First-principles data

Q: What does r²SCAN+rVV10 give for a (001) slab of C24H22Na2O12P4 in P-1 (top layer Na, then O)?
A: The mean tensile surface stress (τ_11 + τ_22)/2 is -0.6 N/m.

Task: estimate the HSEsol result for MgCdSe2 in P-4m2.
Answer: ε_s 7.8

Task: estimate the r2SCAN result for Cd3MgSe4 in I-42m.
Answer: lowest ω_opt(Γ) (< 0 if imaginary) 47.93 1/cm

Q: What does r2SCAN give for Ag2SbTe in Amm2?
A: The Ag 4d PDOS per atom integrated over occupied states is 9.8, the occupied Ag 4d band center relative to the Fermi level is -4.77 eV, the Sb 5s PDOS per atom integrated over occupied states is 1.8, the occupied Sb 5s band center relative to the Fermi level is -9.06 eV, the Sb 5p PDOS per atom integrated over occupied states is 3.4 and the occupied Sb 5p band center relative to the Fermi level is -3.00 eV.

Task: estimate the r2SCAN result for WPt3 in R-3m.
Answer: mean atomic volume 15.4 Å³ per atom

Q: What does r²SCAN+U shifted to the HSE06 gap give for Fe2CrTi3(PO4)6 in P1?
A: The static index of refraction (electronic only) is 1.87, the electronic dielectric constant is 3.51, the n(589 nm) is 1.77, the static electronic birefringence is 0.193, the Δn(589 nm) is 0.174 and the lowest photon energy with direct absorption coefficient α_dir ≥ 1 μm⁻¹ is 1.54 eV.

Q: What does r2SCAN give for CuNpO4 in P21/c?
A: The m*_DOS (electrons) is 2.7 mₑ, the effective DOS N_c (T = 300 K) is 1.1e+20 cm^-3, the splitting between the lowest CB and the next like-spin CB is 0.38 eV, the effective mass of holes is 3.3 mₑ, the density of states effective mass of holes is 3.6 mₑ and the N_V (300 K) is 1.7e+20 cm^-3.

Q: What does G0W0@r²SCAN give for Pd2InAs in P21/c?
A: The excited-electron lifetime at 2 eV from one-shot GW is 8.9 fs, the G0W0 electron inelastic scattering length at 2 eV is 4.7 nm, the G0W0 electron inelastic scattering length at 5 eV is 1.31 nm, the G0W0 hole lifetime at 2 eV is 11.2 fs and the hole IMFP at 2 eV (G0W0) is 3.0 nm.

Task: estimate the r2SCAN result for Sr3Au2Zn9 in Immm.
Answer: Fermi-level density of states g(E_F) in the presence of SOC 0.34 per eV per atom

Task: estimate the LDA result for Al2ScSn in P4/mmm (remark: without LO-TO splitting).
Answer: highest phonon wavenumber at q = 0 (without LO–TO splitting) 293 1/cm

Q: What does r²SCAN+U give for Cu3MgMn4O12 in Im-3?
A: The m(Cu) is -0.62 Bohr magnetons, the m(Mn) is 2.56 Bohr magnetons and the m(O) is -0.07 Bohr magnetons.

Q: What does r2SCAN give for TlSrF5 in C2/c (at 300 K)?
A: The 50% quantile of the κ_L-weighted phonon frequency distribution for a 100 nm grain size is 59 1/cm and the 90% quantile of the κ_L-weighted phonon frequency distribution for a 100 nm grain size is 266 1/cm.

Q: What does r²SCAN+D4 give for tellurium-site antimony (4-fold site) in K2Te5 in C2/m (1 in 20)?
A: The energy of substitution is 0.73 eV.

Task: estimate the r2SCAN result for Fe5Al2SiB2 in Pm.
Answer: ω_p 1.45 eV, rms Fermi velocity ⟨v_F²⟩^(1/2) 1.61 ×10⁵ m/s, ρλ 40.9 ×10⁻¹⁶ Ω m², lowest free-carrier plasma energy 1.12 eV, maximum plasma frequency 1.92 eV and resistivity–mean free path product along the best axis 25.4 ×10⁻¹⁶ Ω m²

Q: What does r²SCAN+rVV10 give for MgHgPb2As4 in I-4?
A: The shear modulus is 20 GPa and the Young's modulus is 53 GPa.

Q: What does MACE-MPA-0 (machine-learned potential) give for Ti3VFe4 in P4/mmm?
A: The Hill-averaged shear modulus G_H is 92.18 GPa, the modulus of elasticity (Hill average) is 234.7 GPa, the single-crystal elastic constant C11 is 297.7 GPa, the single-crystal elastic constant C12 is 103.1 GPa, the single-crystal elastic constant C13 is 108.0 GPa and the single-crystal elastic constant C33 is 319.2 GPa.

Task: estimate the HSE06 result for CsSr2GaO4 in Cmcm.
Answer: computed smallest direct gap 4.08 eV and computed E_g (with SOC) 3.95 eV

Q: What does r2SCAN give for CrNi6Rh2 in C2/m?
A: The mean Cr Bader volume is 9.5 Å3, the mean Ni Bader volume is 10.9 Å3 and the mean Rh Bader volume is 14.8 Å3.

Task: estimate the PBEsol result for tungsten tetrachloride in C2/m.
Answer: unit cell dimension a 12.242 Å, unit-cell edge length b 6.403 Å, lattice parameter c 8.386 Å and beta 130.93 degrees
When it is measured, a = 11.782, b = 6.475, c = 8.062 Å (single crystal, single-crystal X-ray diffraction, on the paper's own axes).

Task: estimate the r2SCAN result for Mg3Hf2Ni2 in Cmmm.
Answer: reflectivity at 450 nm 56 %, reflectivity at 550 nm 60 %, reflectivity at 633 nm 63 % and reflectivity at 650 nm 62 %

Task: estimate the r2SCAN result for NdPdSb in P63/mmc.
Answer: imaginary part of the interband dielectric function at 3 eV 13 and imaginary part of the interband dielectric function at 5 eV 8.8

Task: estimate the HSE06 result for Rb2TaCl6 in I4/mmm.
Answer: computed smallest direct gap 1.37 eV

Task: estimate the r²SCAN+U result for Sr2CoGaO5 in Cmc21.
Answer: mean Sr Bader volume 15.5 Å3, mean Co Bader volume 8.7 Å3, mean Ga Bader volume 8.5 Å3 and mean O Bader volume 13.7 Å3

Task: estimate the HSE06 result for KTi3F9 in C2.
Answer: computed band gap in one spin channel 9.04 eV

Task: estimate the PBEsol result for orthorhombic lanthanum indate (-2.25% uniaxial strain along [100], other dimensions held).
Answer: lowest ω_opt(Γ) (< 0 if imaginary) 67.68 1/cm, average high-frequency dielectric constant 4.911 and directionally averaged long-wavelength refractive index 2.216

Q: What does vdW-DF-C09 give for RbY2TlS4 in P-6m2?
A: The electron band mass is 0.79 mₑ.

Task: estimate the r²SCAN with HSE06 band edges result for Zn on W's site in ZnWN2 in P63/mmc.
Answer: trap level E_t − E_v (−1/−2) 0.10 eV and trap depth E_c − E_t (−1/−2) 0.86 eV

Q: What does r²SCAN+U give for Ba3Sr5MnTi7O24 in Cm?
A: The principal EFG component V_zz at the Mn site is -0.38 ×10²¹ V/m², the η of the EFG at Mn is 0.26, the absolute value of eQV_zz/h at the manganese nucleus is 3.05 MHz and the maximum manganese nuclear quadrupole resonance (NQR) frequency is 0.903 MHz.

Task: estimate the HSE06 result for Hg2RhF8 in P-1.
Answer: magnitude of the largest Rh magnetic moment within atomic spheres 0.60 Bohr magnetons

Q: What does HSE06 give for BaV13O18 in R-3?
A: The maximum magnetic moment on an individual atom is 1.98 Bohr magnetons and the saturation magnetisation μ_0M_s is 0.00 T.

Q: What does r2SCAN give for Hf2WMn3 in R-3m?
A: The principal EFG component V_zz at the Mn site is -3.04 ×10²¹ V/m², the η of the EFG at Mn is 0.27, the absolute value of eQV_zz/h at the manganese nucleus is 24.3 MHz and the maximum manganese nuclear quadrupole resonance (NQR) frequency is 7.17 MHz.

Task: estimate the r2SCAN result for LiHg2AlS4 in I-4.
Answer: conduction-band effective mass parallel to the ab plane 0.25 mₑ and m_e* along c 0.31 mₑ